TlHgInCl2 (thallium mercury indium chloride) (space group P21/m)
functional: r2SCAN+rVV10
calculated smallest direct gap: 1.56 eV
calculated E_g (with SOC): 1.16 eV

tetragonal AuCsI3 perovskite
functional: r2SCAN+rVV10 shifted to the HSE06 gap
calculated absorption threshold measured from the band-gap energy: 0.03 eV
direct absorption edge (α = 10 μm⁻¹): 0.85 eV
photovoltaic efficiency limit of a 0.5 μm film from direct optical transitions: 24.4 %

MnPtSe4 (manganese platinum selenide) (space group C2/m)
functional: r2SCAN+rVV10
high-frequency edge of the phonon DOS: 279 cm-1
average phonon frequency: 162 cm-1
Debye temperature Θ_D based on the mean phonon frequency ⟨ω⟩: 311 K
largest gap in the phonon spectrum: 0 cm-1
zero-point energy: 30.2 meV atom⁻¹
constant-volume specific heat capacity at 298 K: 0.250 kJ/(kg K)

AlInSbBi (space group Pmm2), -2.4% biaxial strain in the (010) plane
functional: r2SCAN
longest center-to-vertex distance in the Al coordination polyhedron: 2.747 angstrom
ε_zz (z normal to the (010) plane): 1.568 %

a-AlSiON (23.6 at.% Al, 18.5 at.% Si, 29 at.% O and 29 at.% N)
functional: r2SCAN+rVV10
remark: a learned potential made the glass; this method failed its lab check; its conductivities tend to be low
κ at 300 K in the Allen-Feldman model: 1.36 W/m-K
thermal diffusivity coefficient at 300 K: 0.607 mm²/s

Pd3S (palladium sulfide) (space group Cmcm), (112) face, top layer Pd, then S, Pd and 2 Pd
functional: r2SCAN
outward relaxation of surface Pd atoms relative to the slab center: -0.82 angstrom

Pb3S3Se2Sn2 (space group R3m), at 0.5 GPa
functional: SevenNet-0 (machine-learned potential)
wavenumber of the lowest-lying optical phonon at the Brillouin zone centre (negative if imaginary): -35.56 cm-1

PtMn intermetallic (space group R-3m)
functional: PET-OMat-S (machine-learned potential)
remark: not the ground state
cell volume per atom: 13.4 Å^3/atom
measured: PtMn (P4/mmm): volume = 14.66 Å³/atom (diffraction)

BeSiP2 (space group I-42d), interstitial Be, in the growth that favours it most
functional: r2SCAN with HSE06 band edges
ΔH_f (E_F = E_VBM + E_g/2): 2.24 eV

TiSi contact to Ge(111)
functional: r2SCAN with HSE06 band edges
electron injection barrier: 0.397 eV
hole injection barrier: 0.256 eV

VPd5Pt4 intermetallic (space group C2/m)
functional: r2SCAN
cell volume per atom: 14.9 Å^3/atom

La2O (lanthanum oxide) (space group P4/mmm)
functional: rev-vdW-DF2
density ρ: 7.20 g/cm³
energy above the lowest-energy combination of other phases: 31 meV atom⁻¹
electronic density of states at the Fermi level N(E_F): 1.04 per eV per atom